{"formula": "Ta₄AuC₂S", "sg": "P6̄m2, #187", "xc": "DFT-r2SCAN", "field gradient's asymmetry (C)": 0.00, "field gradient Vzz (S) [×10²¹ V/m²]": 4.78, "field gradient's asymmetry (S)": 0.00, "quadrupole coupling size (S) [MHz]": 8.02, "highest NQR line (S) [MHz]": 4.01}
{"formula": "Mo₃Ni₂", "sg": "C2/m, #12", "xc": "DFT-HSE06", "lowest optical phonon at the zone centre (negative if imaginary) [cm⁻¹]": 125.4}
{"formula": "SrAs₂", "sg": "P2₁/m, #11", "xc": "DFT-HSE06", "lowest optical phonon at the zone centre (negative if imaginary) [cm⁻¹]": 71.73}
{"formula": "PdCu₅Au₆", "sg": "Cmmm, #65", "xc": "DFT-r2SCAN", "colour CIELAB (L*)": 83, "colour CIELAB (a*)": 0.00, "colour CIELAB (b*)": 9, "colour CIELAB (C*)": 9}
{"formula": "La₂In₂Ga", "sg": "C2/m, #12", "xc": "DFT-r2SCAN", "field gradient Vzz (Ga) [×10²¹ V/m²]": 1.99, "field gradient's asymmetry (Ga)": 0.40, "quadrupole coupling size (Ga) [MHz]": 8.21, "highest NQR line (Ga) [MHz]": 4.21}
{"formula": "Y₄Ga₂O₉", "sg": "P2₁/c, #14", "case": "missing yttrium atom, 4e site, x = 0.41, y = 0.63, z = 0.06, in the growth limit that most favours the defect", "xc": "r2SCAN with HSE06 band edges", "remark": "further charges may be stable", "formation energy with Fermi level at valence band top (charge -3) [eV]": 10.49}
{"formula": "Tl2Nb6VCl18", "sg": "R-3", "xc": "r2SCAN+U", "mean Bader basin volume (Tl) [Å³]": 30.6, "mean Bader basin volume (Nb) [Å³]": 13.8, "mean Bader basin volume (V) [Å³]": 12.2, "mean Bader basin volume (Cl) [Å³]": 25.7}
{"formula": "V₁₀Ge₇", "sg": "P3̄1m, #162", "case": "substitutional antimony impurity at the germanium site (12-fold site), 1/14 substitution", "xc": "DFT-HSE06", "density of states within about 0.4 eV of the Fermi level [states/eV per atom]": 0.513}
{"formula": "LaAlO₃(101̄4) (R3̄c)/K₂O(110) (Fm3̄m) interface, lattice match 2", "xc": "r2SCAN+rVV10", "work of separation [J/m²]": 0.997, "shortest distance across [Å]": 2.20, "interface dipole [eV]": 2.43}
{"formula": "C14H18BrNO3S", "sg": "P-1", "xc": "r2SCAN+rVV10", "energy above hull [meV/atom]": 250, "cohesive energy [eV/atom]": 4.58, "density [g/cm³]": 1.70}
{"formula": "PdAu2Al2", "sg": "Cmc21", "xc": "DFT-r2SCAN", "interband ε2 (0.5 eV)": 90, "interband ε2 (0.75 eV)": 43, "interband ε2 (1 eV)": 28, "interband ε2 (1.25 eV)": 22, "interband ε2 (1.5 eV)": 19, "interband ε2 (2 eV)": 17}
{"formula": "Hg2CdS3", "sg": "Cmc21", "case": "holes", "xc": "HSE06 + SOC", "Seebeck coefficient at 300 K (doping 1e+18 per cm³) [μV/K]": 547, "Seebeck coefficient at 300 K (doping 1e+19 per cm³) [μV/K]": 351, "Seebeck coefficient at 300 K (doping 1e+20 per cm³) [μV/K]": 169, "Seebeck coefficient at 300 K (doping 1e+21 per cm³) [μV/K]": 56}
{"formula": "Hf₂ZrTiO₈", "sg": "P4̄2m, #111", "case": "-0.5% (001) biaxial strain", "xc": "DFT-r2SCAN", "volume [Å³/atom]": 10.6}
{"formula": "chalcopyrite CuGaTe₂", "xc": "DFT-HSE06", "computed least direct gap [eV]": 1.39, "experiment": "band gap 1.24 eV (at about 300 K)"}
{"formula": "CdGa₄O₄", "sg": "P2₁/c, #14", "xc": "DFT-r2SCAN", "density [g/cm³]": 5.21, "cohesive energy [eV/atom]": 4.14}
{"formula": "NH₄BePO₄", "sg": "Pna2₁, #33", "xc": "DFT-r2SCAN", "electrons per atom (filled shells, O 2p)": 5.1, "band centre from the valence band top (filled shells, O 2p) [eV]": -2.73}
{"formula": "I-42d CuGaSe2(103) on Fdd2 Ag2O3(010)", "xc": "r2SCAN+rVV10", "work of separation [J/m²]": 2.88, "shortest distance across [Å]": 1.70, "interface dipole [eV]": -0.52}
{"formula": "La₁₁Ni₄Ge₆", "sg": "C2/m, #12", "xc": "DFT-r2SCAN", "nearest neighbours (Ni–Ni) [Å]": 2.50, "nearest neighbours (Ni–Ge) [Å]": 2.54, "nearest neighbours (La–Ni) [Å]": 2.84, "nearest neighbours (La–Ge) [Å]": 3.12}
{"formula": "Mn4GaAl", "sg": "Cmmm", "xc": "r2SCAN+rVV10", "volume [Å³/atom]": 11.2}
{"formula": "ZrGeCl₆", "sg": "C2/m, #12", "xc": "r2SCAN+rVV10", "formation energy [eV/atom]": -1.68}
{"formula": "ZnIn₆Al₂SnN₁₀", "sg": "P2₁, #4", "xc": "DFT-r2SCAN", "density [g/cm³]": 6.34, "energy above competing phases [meV/atom]": 16, "cohesive energy [eV/atom]": 4.10}
{"formula": "Ba₂MgAg₄Ge₃", "sg": "P4̄m2, #115", "xc": "DFT-r2SCAN", "elastic constant (C11) [GPa]": 100, "elastic constant (C12) [GPa]": 21.7, "elastic constant (C13) [GPa]": 46.6, "elastic constant (C33) [GPa]": 78.6, "elastic constant (C44) [GPa]": 29.4, "elastic constant (C66) [GPa]": 18.1}
{"formula": "Co₄In₃Sn₂Sb", "sg": "P3m1, #156", "xc": "DFT (LDA)", "density of states within about 0.2 eV of the Fermi level [states/eV per atom]": 0.857}
{"formula": "Li₅Si₂As₄", "sg": "C2/m, #12", "xc": "DFT-r2SCAN", "field gradient Vzz (Si) [×10²¹ V/m²]": -1.95, "field gradient's asymmetry (Si)": 0.07}